## rhombohedral ZnBiAsSe (space group R3m), using the ZnInAsSe cell parameters
GGA-PBEsol results
lowest Γ-point phonon frequency excluding acoustic modes (imaginary reported as negative): 33.58 1/cm

## rhombohedral PdAgC2 (space group R-3m)
GGA-PBEsol results
lowest Γ-point phonon frequency excluding acoustic modes (imaginary reported as negative): 83.68 1/cm

## monoclinic SnCO2Cl (space group C2/m)
SevenNet-0 (machine-learned potential) results
lowest Γ-point phonon frequency excluding acoustic modes (imaginary reported as negative): 32.98 1/cm

## cubic Pd3In (space group Pm-3m), ε_[110] = +1.6%, uniaxial
HSE results
lowest Γ-point phonon frequency excluding acoustic modes (imaginary reported as negative): 109.0 1/cm

## HfV3P2 (space group I4mm), +1.5% biaxial strain in the (110) plane, other dimensions held
GGA-PBEsol results
lowest Γ-point phonon frequency excluding acoustic modes (imaginary reported as negative): 116.0 1/cm

## monoclinic Cd2PdPtH8 (space group C2/m)
GGA-PBEsol results
lowest Γ-point phonon frequency excluding acoustic modes (imaginary reported as negative): -105.2 1/cm

## hexagonal CaRh3Si2 (space group P6/mmm)
HSE results
lowest Γ-point phonon frequency excluding acoustic modes (imaginary reported as negative): 95.06 1/cm

## Cs3RbTe2 (space group P-4m2), +1.5% biaxial strain in the (001) plane, other dimensions held
HSE results
lowest Γ-point phonon frequency excluding acoustic modes (imaginary reported as negative): 33.67 1/cm

## rhombohedral LuInSe2 (space group R3m), (0001)-plane biaxial strain: -1%
PET-MAD-S 1.6 (machine-learned potential) results
lowest Γ-point phonon frequency excluding acoustic modes (imaginary reported as negative): 40.88 1/cm

## tetragonal Ti4Fe (space group I4/m), under an applied pressure of 12 GPa
EAM (force field) results
lowest Γ-point phonon frequency excluding acoustic modes (imaginary reported as negative): 163.1 1/cm

## rhombohedral Mo3Co3Al2 (space group R32), under an applied pressure of 8 GPa
r²SCAN results
lowest Γ-point phonon frequency excluding acoustic modes (imaginary reported as negative): 84.86 1/cm

## monoclinic Ba2LaTaO6 (space group C2/m), (001) biaxial strain, ε∥ = -3%, ε⊥ = 0
r2SCAN+D3(BJ) results
lowest Γ-point phonon frequency excluding acoustic modes (imaginary reported as negative): 90.15 1/cm
mean clamped-ion dielectric constant: 4.385
orientationally averaged refractive index in the long-wavelength limit: 2.094

## CoPdNi4 (space group P3m1)
GGA-PBEsol results
lowest Γ-point phonon frequency excluding acoustic modes (imaginary reported as negative): 67.30 1/cm

## Ga2Al2N3As (space group P3m1), at 5 GPa
PET-MAD-S 1.6 (machine-learned potential) results
lowest Γ-point phonon frequency excluding acoustic modes (imaginary reported as negative): 78.36 1/cm

## hexagonal Hf6Bi2As (space group P-62m)
PET-OMat-S (machine-learned potential) results
lowest Γ-point phonon frequency excluding acoustic modes (imaginary reported as negative): 22.05 1/cm

## CeIr (space group P63/mmc)
PET-OMat-S (machine-learned potential) results
lowest Γ-point phonon frequency excluding acoustic modes (imaginary reported as negative): 93.30 1/cm

## monoclinic Ti4Co7Ni (space group P2/m), under an applied pressure of 20 GPa
GGA-PBEsol results
lowest Γ-point phonon frequency excluding acoustic modes (imaginary reported as negative): -64.18 1/cm

## hexagonal Ti2CuAg3 (space group P-6m2), (11-20)-plane biaxial strain: +1.5%
GGA-PBEsol results
lowest Γ-point phonon frequency excluding acoustic modes (imaginary reported as negative): 35.32 1/cm

## rhombohedral Hf3Si3N8 (space group R-3m)
GGA-PBEsol results
lowest Γ-point phonon frequency excluding acoustic modes (imaginary reported as negative): 115.6 1/cm
mean clamped-ion dielectric constant: 8.129
orientationally averaged refractive index in the long-wavelength limit: 2.851

## rhombohedral Y2CBr2 (space group R-3m), +1.2% shear, axes [11-20] and [0001]
LDA results
lowest Γ-point phonon frequency excluding acoustic modes (imaginary reported as negative): 81.67 1/cm

## rhombohedral BaCaBiSbO6 (space group R3)
r2SCAN+D3(BJ) results
lowest Γ-point phonon frequency excluding acoustic modes (imaginary reported as negative): 106.5 1/cm
mean clamped-ion dielectric constant: 4.730
orientationally averaged refractive index in the long-wavelength limit: 2.175
optical birefringence (extraordinary minus ordinary): -0.083

## Mn2InAl (space group P4/mmm)
GGA-PBEsol results
lowest Γ-point phonon frequency excluding acoustic modes (imaginary reported as negative): 122.6 1/cm

## C2H4P4 (space group Cc), at 3 GPa
rVV10 results
lowest Γ-point phonon frequency excluding acoustic modes (imaginary reported as negative): 46.41 1/cm

## rhombohedral Hg3Mg2Se5 (space group R3m)
GGA-PBEsol results
lowest Γ-point phonon frequency excluding acoustic modes (imaginary reported as negative): 18.14 1/cm

## 2H-tungsten diselenide, ε_[11-20] = -3%, uniaxial
rev-vdW-DF2 results
lowest Γ-point phonon frequency excluding acoustic modes (imaginary reported as negative): 22.85 1/cm
average lattice thermal conductivity at 300 K: 36.78 W/mK
phonon thermal conductivity perpendicular to the c-axis at 300 K: 54.07 W/mK
c-axis phonon thermal conductivity κph at T = 300 K: 2.186 W/mK
average κL at 300 K (isotopically pure): 39.73 W/mK
observed: unstrained WSe2 (P63/mmc): thermal conductivity = 2.45 W/(m K) (along c, 295 K, time-domain thermoreflectance), thermal conductivity = 40 W/(m K) (in the basal plane, 295 K, time-domain thermoreflectance)

## gamma-tellurium dioxide (space group P212121), ε_[100] = -3.6%, uniaxial
GGA-PBEsol results
lowest Γ-point phonon frequency excluding acoustic modes (imaginary reported as negative): 58.00 1/cm
mean clamped-ion dielectric constant: 5.729
orientationally averaged refractive index in the long-wavelength limit: 2.393
observed: unstrained TeO2 (alpha, tetragonal paratellurite, P41212): electronic permittivity = 5.38 (single crystal, along c, 300 K, FT-IR reflectance); unstrained TeO2 (phase not stated): refractive index = 2.26 (single crystal, at 630 nm, anomalous Bragg diffraction geometry)

## orthorhombic Sc3NiCu2 (space group Cmmm), (001) biaxial strain, ε∥ = +3%, ε⊥ = 0
PET-OMat-S (machine-learned potential) results
lowest Γ-point phonon frequency excluding acoustic modes (imaginary reported as negative): 35.79 1/cm

## monoclinic BaSrPtBr (space group P21/m)
HSEsol results
lowest Γ-point phonon frequency excluding acoustic modes (imaginary reported as negative): 48.15 1/cm

## orthorhombic CaLuNO (space group Pmma)
r²SCAN results
lowest Γ-point phonon frequency excluding acoustic modes (imaginary reported as negative): 61.77 1/cm
mean clamped-ion dielectric constant: 4.672
orientationally averaged refractive index in the long-wavelength limit: 2.161

## hexagonal MnAl5 (space group P-62m), (0001) biaxial strain, ε∥ = +1.5%, ε⊥ = 0
LDA results
lowest Γ-point phonon frequency excluding acoustic modes (imaginary reported as negative): 165.2 1/cm

## tetragonal TiNiRu5 (space group P4/mmm)
PET-OMat-S (machine-learned potential) results
lowest Γ-point phonon frequency excluding acoustic modes (imaginary reported as negative): 74.74 1/cm

## trigonal TiSn2S3Se3 (space group P3m1)
rVV10 results
lowest Γ-point phonon frequency excluding acoustic modes (imaginary reported as negative): 19.60 1/cm